| crystal | symmetry | case | method | volume [A^3/atom] | measured |
|---|---|---|---|---|---|
| ZrIrSb | F4̄3m | - | r2SCAN+D3 | 20.9 | - |
| InAlSe₃ | C2/m | - | MACE-MPA-0 (machine-learned potential) | 25.2 | - |
| LiCaSi | P6̄m2 | - | r2SCAN+rVV10 | 20.9 | - |
| CaMg₂Ga₂N₄ | C2/m | - | r²SCAN | 12.5 | - |
| NaNdS₂ | R3̄m | - | r²SCAN | 24.5 | - |
| B₂NP | P3m1 | under biaxial strain of +0.75% in the (0001) plane | GGA-PBE | 9.0 | - |
| Li8AlN | P3m1 | - | r²SCAN | 18.9 | - |
| NbVO₅ | P2₁/m | - | r2SCAN+D4 | 13.0 | - |
| CdZnSSe | R3m | - | Stillinger-Weber (force field) | 23.8 | - |
| SiS2 | Pnma | - | HSEsol | 22.0 | SiS2 (I-42d): volume 21.34 Å³/atom (diffraction) |
| Li₂AuSn | F4̄3m | - | r²SCAN | 17.1 | volume 16.68 Å³/atom (diffraction) |
| ordered Cs₀.₅Li₀.₅Br₀.₅Cl₀.₅ | P4/nmm | - | r2SCAN+rVV10 | 30.3 | - |
| In₃NAs₂ | I4̄m2 | - | PBE+D3(BJ) | 23.9 | - |
| ordered Na₀.₇₅Li₀.₂₅S | P3̄m1 | under biaxial strain of +2.4% in the (0001) plane | DFT-LDA | 19.9 | - |
| Rb₂CdCl₄ | I4/mmm | - | r²SCAN | 31.6 | - |
| cubic double perovskite Cs₂BiCuBr₆ | - | - | r2SCAN+rVV10 | 32.9 | - |